## brownmillerite-type Sr2MnGaO5
r²SCAN+U and HSE06 results
high-frequency relative permittivity: 3.96
ε_ionic: 10.2
index of refraction: 1.99
birefringence magnitude: 0.089
optical reflectivity at photon energies below E_g: 0.109
electronic polarizability volume: 14.2 Å³ per formula unit

## tricalcium magnesium disilicate (P21/c, no. 14)
HSE06 hybrid DFT results
high-frequency relative permittivity: 2.94
index of refraction: 1.71
birefringence magnitude: 0.022
optical reflectivity at photon energies below E_g: 0.069
electronic polarizability volume: 15.4 Å³ per formula unit
lab value: refractive index = 1.711 (merwinite, at 589 nm), size of the birefringence = 0.01 (merwinite, at 589 nm)

## Ca3Co(SeO3)4 (I41/a, no. 88)
HSE06 hybrid DFT results
high-frequency relative permittivity: 2.80
index of refraction: 1.67
birefringence magnitude: 0.035
optical reflectivity at photon energies below E_g: 0.064
electronic polarizability volume: 29.1 Å³ per formula unit

## Ba2Hf3Se8 (C2/m, no. 12)
HSE06 hybrid DFT results
high-frequency relative permittivity: 6.23
index of refraction: 2.50
birefringence magnitude: 0.308
optical reflectivity at photon energies below E_g: 0.183
electronic polarizability volume: 59.8 Å³ per formula unit

## Cr4Se3S3 (R3, no. 146)
r²SCAN and PBEsol+U results
high-frequency relative permittivity: 18.6
ε_ionic: 3.84
index of refraction: 4.31
birefringence magnitude: 0.119
optical reflectivity at photon energies below E_g: 0.389
electronic polarizability volume: 38.1 Å³ per formula unit

## BaCu2Si2O7 (Pnma)
r²SCAN and HSE06 results
high-frequency relative permittivity: 3.15
ε_ionic: 5.41
index of refraction: 1.78
birefringence magnitude: 0.074
optical reflectivity at photon energies below E_g: 0.078
electronic polarizability volume: 15.6 Å³ per formula unit

## AgAsTeO6 (P-31c, no. 163)
HSE06 hybrid DFT results
high-frequency relative permittivity: 3.62
index of refraction: 1.90
birefringence magnitude: 0.191
optical reflectivity at photon energies below E_g: 0.097
electronic polarizability volume: 12.9 Å³ per formula unit

## CuAu-ordered Ga2AsP
r2SCAN meta-GGA results
high-frequency relative permittivity: 10.3
ε_ionic: 2.01
index of refraction: 3.21
birefringence magnitude: 0.000
optical reflectivity at photon energies below E_g: 0.276
electronic polarizability volume: 15.5 Å³ per formula unit

## ScGaTeO6 (P-31c)
HSE06 hybrid DFT results
high-frequency relative permittivity: 3.78
index of refraction: 1.94
birefringence magnitude: 0.078
optical reflectivity at photon energies below E_g: 0.103
electronic polarizability volume: 11.5 Å³ per formula unit

## La5Pt2O12 (C2/m, no. 12)
HSE06 hybrid DFT results
high-frequency relative permittivity: 7.83
index of refraction: 2.80
birefringence magnitude: 1.519
optical reflectivity at photon energies below E_g: 0.224
electronic polarizability volume: 48.7 Å³ per formula unit

## yttrium metaborate (Ibam, no. 72)
r2SCAN meta-GGA results
high-frequency relative permittivity: 3.06
ε_ionic: 5.15
index of refraction: 1.75
birefringence magnitude: 0.042
optical reflectivity at photon energies below E_g: 0.074
electronic polarizability volume: 9.53 Å³ per formula unit

## KFeMo2O8 (C2/c, no. 15)
HSE06 hybrid DFT results
high-frequency relative permittivity: 3.32
index of refraction: 1.82
birefringence magnitude: 0.115
optical reflectivity at photon energies below E_g: 0.085
electronic polarizability volume: 20.7 Å³ per formula unit

## Sr3NiPtO6 (R-3c)
r²SCAN+U and HSE06 results
high-frequency relative permittivity: 4.18
ε_ionic: 8.62
index of refraction: 2.04
birefringence magnitude: 0.160
optical reflectivity at photon energies below E_g: 0.118
electronic polarizability volume: 18.3 Å³ per formula unit

## Mg3GeTe4 (I-42m, no. 121)
r²SCAN and r²SCAN+rVV10 results
high-frequency relative permittivity: 6.54
ε_ionic: 3.37
index of refraction: 2.56
birefringence magnitude: 0.057
optical reflectivity at photon energies below E_g: 0.192
electronic polarizability volume: 42.6 Å³ per formula unit

## Hg2Nb2O7 (Fd-3m, no. 227)
HSE06 hybrid DFT results
high-frequency relative permittivity: 6.02
index of refraction: 2.45
birefringence magnitude: 0.000
optical reflectivity at photon energies below E_g: 0.177
electronic polarizability volume: 21.5 Å³ per formula unit

## Sr(BrO3)2 (Cc)
HSE06 hybrid DFT results
high-frequency relative permittivity: 2.78
index of refraction: 1.67
birefringence magnitude: 0.047
optical reflectivity at photon energies below E_g: 0.063
electronic polarizability volume: 12.8 Å³ per formula unit

## MgBeS2 (Cm)
r2SCAN meta-GGA results
high-frequency relative permittivity: 4.35
ε_ionic: 2.93
index of refraction: 2.09
birefringence magnitude: 0.011
optical reflectivity at photon energies below E_g: 0.124
electronic polarizability volume: 9.18 Å³ per formula unit

## cubic gadolinium pyrogermanate
HSE06, on the structure from r²SCAN results
high-frequency relative permittivity: 4.06

## Mg30NiCoO32 (P4/mmm, no. 123)
r²SCAN+U and HSE06 results
high-frequency relative permittivity: 3.07
ε_ionic: 6.76
index of refraction: 1.75
birefringence magnitude: 0.001
optical reflectivity at photon energies below E_g: 0.075
electronic polarizability volume: 58.0 Å³ per formula unit

## SrLaFeSnO6 (Pc, no. 7)
HSE06 hybrid DFT results
high-frequency relative permittivity: 4.45
index of refraction: 2.11
birefringence magnitude: 0.017
optical reflectivity at photon energies below E_g: 0.127
electronic polarizability volume: 16.4 Å³ per formula unit

## BaSc2O(BO3)2 (R32, no. 155)
HSE06 hybrid DFT results
high-frequency relative permittivity: 2.52
index of refraction: 1.59
birefringence magnitude: 0.008
optical reflectivity at photon energies below E_g: 0.052
electronic polarizability volume: 17.1 Å³ per formula unit

## FeCrF6 (R-3, no. 148)
HSE06 hybrid DFT results
high-frequency relative permittivity: 2.63
index of refraction: 1.62
birefringence magnitude: 0.028
optical reflectivity at photon energies below E_g: 0.056
electronic polarizability volume: 8.10 Å³ per formula unit

## barite-type strontium sulfate
BLYP results
high-frequency relative permittivity: 2.70

## CrAsO4 (Cmmm)
r²SCAN+U and HSE06 results
high-frequency relative permittivity: 4.58
ε_ionic: 7.46
index of refraction: 2.14
birefringence magnitude: 0.190
optical reflectivity at photon energies below E_g: 0.132
electronic polarizability volume: 7.42 Å³ per formula unit

## cobaltic sulfate (R-3c, no. 167)
r²SCAN+U and HSE06 results
remark: has imaginary modes
high-frequency relative permittivity: 3.84
index of refraction: 1.96
birefringence magnitude: 0.108
optical reflectivity at photon energies below E_g: 0.105
electronic polarizability volume: 25.3 Å³ per formula unit
highest longitudinal-optic (LO) polar mode frequency: 1293 1/cm

## CsMnF4 (P4/n, no. 85)
HSE06 hybrid DFT results
high-frequency relative permittivity: 2.43
index of refraction: 1.56
birefringence magnitude: 0.010
optical reflectivity at photon energies below E_g: 0.048
electronic polarizability volume: 7.77 Å³ per formula unit

## NaGaH3BP2O10 (C2/c, no. 15)
r2SCAN meta-GGA results
remark: has imaginary modes
high-frequency relative permittivity: 2.62
index of refraction: 1.62
birefringence magnitude: 0.045
optical reflectivity at photon energies below E_g: 0.056
electronic polarizability volume: 14.3 Å³ per formula unit
highest longitudinal-optic (LO) polar mode frequency: 3569 1/cm

## CdMoO2(PO4) (P21/c)
r²SCAN+U and HSE06 results
high-frequency relative permittivity: 3.50
ε_ionic: 6.52
index of refraction: 1.87
birefringence magnitude: 0.050
optical reflectivity at photon energies below E_g: 0.092
electronic polarizability volume: 12.6 Å³ per formula unit

## BiAsTe3 (P21/m, no. 11)
r²SCAN and r²SCAN+rVV10 results
high-frequency relative permittivity: 25.1
index of refraction: 5.01
birefringence magnitude: 1.273
optical reflectivity at photon energies below E_g: 0.445
electronic polarizability volume: 34.9 Å³ per formula unit
highest longitudinal-optic (LO) polar mode frequency: 196 1/cm

## carbon oxysulfide (R3m, no. 160)
HSE06 hybrid DFT results
high-frequency relative permittivity: 2.51
index of refraction: 1.58
birefringence magnitude: 0.371
optical reflectivity at photon energies below E_g: 0.051
electronic polarizability volume: 4.85 Å³ per formula unit
lab value: COS (R3m): refractive index = 1.574 (film, at 670 nm, 50 K, two-angle laser interferometry)

## Cu2AlCrO4 (P-3m1, no. 164)
r²SCAN+U and HSE06 results
high-frequency relative permittivity: 5.10
ε_ionic: 3.38
index of refraction: 2.26
birefringence magnitude: 0.275
optical reflectivity at photon energies below E_g: 0.149
electronic polarizability volume: 11.4 Å³ per formula unit

## InAl2Sb3 (Cc, no. 9)
r²SCAN and r²SCAN+rVV10 results
high-frequency relative permittivity: 11.3
ε_ionic: 1.59
index of refraction: 3.36
birefringence magnitude: 0.024
optical reflectivity at photon energies below E_g: 0.293
electronic polarizability volume: 34.2 Å³ per formula unit